Q: What does DFT (r2SCAN) give for Hf2Zr6Re [R-3] (no spin)?
A: The cell volume per atom is 21.9 Å^3/atom.

Q: What does DFT (r2SCAN) give for GdBiS3 [Pnma]?
A: The cell volume per atom is 24.0 Å^3/atom.

Q: What does DFT (r2SCAN) give for TcBe8Al3 [P3m1]?
A: The cell volume per atom is 10.0 Å^3/atom.

Task: estimate the DFT (r2SCAN) result for ZnSnAs2 [Fdd2].
Answer: cell volume per atom 25.3 Å^3/atom
Measurements on ZnSnAs2 (I-42d) find a volume of 25.04 Å³/atom (diffraction).